RbKVSeS2 (space group C2/m) by DFT-HSE06 → calculated band gap 1.99 eV
potassium iron disulfide (space group C2/c) by DFT-HSE06 → calculated band gap 2.47 eV [expt.: band gap = 0.35 eV]
SiMnSe$_4$ (space group C2/m), (100)-plane biaxial strain: -0.5% by HSE12s → calculated band gap 0.00 eV
tellurium(IV) oxide (space group Fdd2), +2% [010] uniaxial strain, lateral dimensions fixed by GLLB-SC → calculated band gap 5.30 eV [expt.: unstrained TeO2 (α, P41212): optical gap = 3.75 eV]
chalcopyrite zinc tin antimonide, ε$_{biax}$ = +3.6% in the (001) plane, all other strains zero by DFT-HSE06 → calculated band gap 0.00 eV [expt.: unstrained ZnSnSb2 (chalcopyrite, I-42d): band gap = 0.4 eV]
Cd$_2$GeSiSb$_4$ (space group I-4) by HSE03+SOC → calculated band gap 0.15 eV
Tl$_2$PdF$_3$Br (space group Amm2), +4.5% [001]/[100] shear strain by GLLB-SC → calculated band gap 2.51 eV
D0a NbNi$_3$, under uniaxial strain of -1% in the [010] direction by v2-sregTM → calculated band gap 0.00 eV
BaI$_4$ (space group P-1), (1 0 0) surface plane, 11.5 Å slab by DFT-HSE06 → calculated band gap 2.19 eV
Na$_3$SiS$_3$ (space group P2$_1$/c) by DFT-HSE06 → calculated band gap 3.95 eV
Ca$_7$Zr$_4$VO$_{16}$ (space group Cm) by DFT-HSE06 → calculated band gap 2.57 eV
Pb27Sn8ReTe36 (space group Amm2) by DFT-HSE06 → calculated band gap 0.00 eV
DyAgSi (space group P-62m) by DFT-HSE06 → calculated band gap 0.00 eV
BaBiO$_2$Cl (space group I4mm) by B3PW91 → calculated band gap 3.31 eV [expt.: BaBiO2Cl (Cmcm): band gap = 3.71 eV (powder, UV-vis diffuse reflectance)]
EuAgBi (space group P6$_3$mc) by vdW-DF-cx+U → calculated band gap 0.00 eV
EuCl$_4$ (space group C2/m) by DFT-HSE06 → calculated band gap 1.10 eV
C$_6$H$_{14}$N$_2$ (space group P2$_1$/c) by DFT-HSE06 → calculated band gap 5.89 eV
Cs3Na(O2)4 (space group I-42m) by DFT-r2SCAN → calculated band gap 0.78 eV
BiGeTe$_3$ (space group P-31m) by rVV10 → calculated band gap 0.00 eV
Ni$_7$B (space group Pnma) by DFT-r2SCAN → calculated band gap 0.00 eV
Sr$_2$Ca (space group I4/mmm), (1 1 0) surface plane, 5.8 Å slab by AM05 → calculated band gap 0.00 eV
CsZnAs (space group P6$_3$/mmc) by GAM (remark: doubtful: the gap is so narrow that the bands may be crossed or inverted) → calculated band gap 0.02 eV
C$_{14}$H$_8$MnN$_8$ (space group C2/c) by DFT-HSE06 → calculated band gap 3.18 eV
yttrium thiophosphate (space group I4$_1$/acd) by DFT-HSE06 → calculated band gap 3.21 eV